## tetragonal SrAuCuGe₂ (space group I4̄m2), Sn-on-Ge substitution (SnGe), on 1 of 10 sublattice sites
r2SCAN-L results
remark: doubtful: it includes the strain energy of another functional's geometry
substitutional energy: 0.0 eV

## tetragonal Ba₂SnTiO₆ (space group P4/mmm), initial symmetry Pmm2
WC results
energy relative to the P4/mmm phase: 0.00 meV/atom

## monoclinic Cs₂Rb₄OTe₂ (space group C2/m)
r2SCAN+D3(BJ)-ATM results
volume per atom: 38 Å³/atom

## trirutile-type nickel tantalate
DFT (r2SCAN) results
volume per atom: 11 Å³/atom
expt.: volume = 11.33 Å³/atom (diffraction)